Simulation summary

[r2SCAN] ScMg2Pd5 (I4/mmm, no. 139): plasma frequency = 4.37 eV, rms Fermi velocity = 5.97 ×10⁵ m/s, resistivity times mean free path = 16.2 ×10⁻¹⁶ Ω m², lowest plasma frequency = 4.15 eV, highest plasma frequency = 4.79 eV, resistivity times mean free path along best axis = 13.8 ×10⁻¹⁶ Ω m²
[r2SCAN + spin-orbit coupling] Cu2HgSiSe3S (Cm, no. 8), hole transport (remark: The undoped crystal's own electrons and holes change the coefficient by 10 μV/K or more up to 10¹⁹ per cm³ at 600 K and up to 10²⁰ at 900 K, and the second set's often at heavier doping and lower temperature too. Those values, of which some even have their sign reversed, hang on the gap, and on giving electrons and holes the same relaxation time. r2SCAN usually makes a gap too narrow. HSE06 gives these bands a gap of 1.05 eV): Seebeck coefficient at 300 K (doping 1e+18 per cm³) = 539 μV/K, Seebeck coefficient at 300 K (doping 1e+19 per cm³) = 347 μV/K, Seebeck coefficient at 300 K (doping 1e+20 per cm³) = 182 μV/K, Seebeck coefficient at 300 K (doping 1e+21 per cm³) = 82 μV/K
[r2SCAN] Ba6Rh2Pt (P-31m): electrons per atom (filled shells, Ba 5p) = 6.0, band centre from the Fermi level (filled shells, Ba 5p) = -13.88 eV, electrons per atom (filled shells, Rh 4d) = 9.1, band centre from the Fermi level (filled shells, Rh 4d) = -1.54 eV, electrons per atom (filled shells, Pt 5d) = 9.6, band centre from the Fermi level (filled shells, Pt 5d) = -2.63 eV
[HSE06] BaCaMgF6 (10-10) (P-31c, no. 163), terminated by Mg (out of CaMg), with 2 F, 2 F, Ca (out of CaMg) and 2 F beneath, from the bulk band edges: surface electron affinity = 0.95 eV
[r2SCAN shifted to the HSE06 gap] Na2TlInO4 (P2/m, no. 10): computed onset above band gap = 0.69 eV, onset of direct absorption at 10 per μm = 3.61 eV, direct absorption at 589 nm = 0.00 per μm, efficiency of an ideal solar cell 0.5 μm thick by direct absorption = 4.4 %
[r2SCAN] dicopper oxide (Cu2O) (Pn-3m, no. 224), Cl_O–Na_Cu center (remark: Cl_O–Na_Cu(-1) has rearranged away from the named sites; the host may rearrange around Cl_O(-1)): binding energy (positive if they attract) (Cl_O(-1) + Na_Cu(0) → Cl_O–Na_Cu(-1)) = 0.46 eV
[r2SCAN] δ-Al3Ni2 (P-3m1, no. 164), under uniaxial strain of -2% in the [11-20] direction: density of states within about 0.2 eV of the Fermi level = 0.234 states/eV per atom, energy relative to the unstrained cell = 3.971 meV/atom, uniaxial stress, positive in tension = -4.743 GPa
[r2SCAN] chromium heminitride (Cr2N) (P6_3/mmc, no. 194): lowest optical phonon at the zone centre (negative if imaginary) = -68.74 cm⁻¹
[SevenNet-0 (machine-learned potential)] HfTi4N4 (001) (I4/m, no. 87), slab thickness = 8.4 Å: surface energy = 1.52 J/m²
[r2SCAN+U] Ca5FeO6 (C2/m, no. 12): Neel temperature = 0.46 K, mean field temperature = 0.90 K, Curie Weiss temperature = -1.6 K
[r2SCAN] Mn3Fe2 (R-3m, no. 166): mean energy of a set of vacancies = 1.53 eV
[r2SCAN+rVV10] CaMgBiI (R-3m, no. 166): energy above hull = 13 meV/atom, cohesive energy = 3.12 eV/atom, density = 4.87 g/cm³, formation energy with spin-orbit coupling = -1.092 eV/atom
[r2SCAN+rVV10 with HSE06 band edges] Au2(SeO3)2(SeO4) (Cmc2_1, no. 36), Cd_Au (remark: further charges may be stable): transition level above valence band (0/-1) = 1.21 eV, transition level below conduction band (0/-1) = 1.45 eV
[r2SCAN with HSE06 band edges] Yb3Ge5/Ge(001) Schottky contact: hole barrier = 0.397 eV
[r2SCAN] Zr2FePd (P4/mmm, no. 123): formation energy = -0.37 eV per atom
[HSE06] zinc blende ZnPo: computed least direct gap = 0.54 eV
[r2SCAN+rVV10] Ba6Te3Se2S (C2/m, no. 12) (remark: without LO-TO splitting): highest zone-center phonon = 170 cm⁻¹
[r2SCAN] ErVO4 (I41/a): bulk over shear modulus = 2.44, longitudinal sound speed = 6.13 km/s, transverse sound speed = 3.16 km/s, mean sound speed = 3.54 km/s, Debye temperature = 467 K, minimum lattice thermal conductivity = 1.4 W/(m K)
[r2SCAN+rVV10] NaTl3In2Cl6 (C2/m, no. 12): hole mass (at 6° from [10−1]) = 0.65 m_e, hole mass (along b) = 1.1 m_e, hole mass (at 9° from [101]) = 2.9 m_e
[HSE06 with independent particles, at long wavelengths] MgNiO3 (R-3, no. 148), wavelength: 193: long-wave refractive index by independent particles on HSE06's bands = 2.47, long-wave birefringence by independent particles on HSE06's bands = 0.103
[r2SCAN] CrPt6Cu5 (Immm, no. 71): field gradient Vzz (Cr) = 0.23 ×10²¹ V/m²
[PBEsol] cesium tetrafluoromanganate(II) (Cs2MnF4) (I4/mmm, no. 139): volume = 19.3 Å³ per atom
[r2SCAN] Pu2Pt4GaSi3 (P-4m2, no. 115): computed band gap with spin-orbit coupling = 0.00 eV
[r2SCAN+rVV10 and PBEsol+U] AgMn2InTe4 (I-42m, no. 121): highest polar longitudinal frequency = 207 cm-1
[rVV10] Nb2GaC MAX phase (P63/mmc): volume = 14.8 Å³ per atom
[r2SCAN] MgHgGe2P4 (123) (I-4, no. 82) (remark: may be polar): surface energy = 0.82 J/m²
[PET-OMAD-S (machine-learned potential)] Mo2Si (I4/mcm, no. 140), under +3.6% shear between [100] and [001]: lowest optical phonon at the zone centre (negative if imaginary) = 161.8 cm⁻¹
[LDA] Pb2HgSSe2 (Imm2): bulk modulus = 65 GPa
[r2SCAN+rVV10 shifted to the HSE06 gap] RbKAgP (P2_1/m, no. 11): refractive index at long wavelengths = 2.49, electronic permittivity = 6.22, refractive index at 589 nm = 3.05, birefringence at long wavelengths = 0.416, birefringence at 589 nm = 1.001, onset of direct absorption at 1 per μm = 2.15 eV
[HSEsol] CaSb2O4 (C2/m, no. 12): computed band gap = 3.63 eV
[r2SCAN+D4] rutile magnesium difluoride: isotropic shear modulus = 55.4 GPa, isotropic Young's modulus = 142 GPa, isotropic Poisson's ratio = 0.278, elastic constant C11 = 145 GPa, elastic constant C12 = 97.9 GPa, elastic constant C13 = 66.3 GPa; vs expt.: shear modulus = 53.9 GPa, Young's modulus = 137 GPa, Poisson's ratio = 0.28 (298 K), C11 = 138 GPa (single crystal), C12 = 88 GPa (single crystal), C13 = 63.5 GPa (298 K, ultrasonic pulse superposition)
[r2SCAN + spin-orbit coupling] BaSr3Sn2 (Pmc2_1, no. 26) (remark: The undoped crystal's own electrons and holes change the coefficient by 10 μV/K or more up to 10¹⁹ per cm³ at 600 K and up to 10²⁰ at 900 K, and the second set's often at heavier doping and lower temperature too. Those values, of which some even have their sign reversed, hang on the gap, and on giving electrons and holes the same relaxation time. r2SCAN usually makes a gap too narrow): undoped conductivity over relaxation time (a, 300 K) = 0.00083 ×10¹⁸ per Ω m s, undoped conductivity over relaxation time (a, 600 K) = 0.15 ×10¹⁸ per Ω m s, undoped conductivity over relaxation time (a, 900 K) = 1.0 ×10¹⁸ per Ω m s, undoped conductivity over relaxation time (b, 300 K) = 0.00012 ×10¹⁸ per Ω m s, undoped conductivity over relaxation time (b, 600 K) = 0.025 ×10¹⁸ per Ω m s, undoped conductivity over relaxation time (b, 900 K) = 0.21 ×10¹⁸ per Ω m s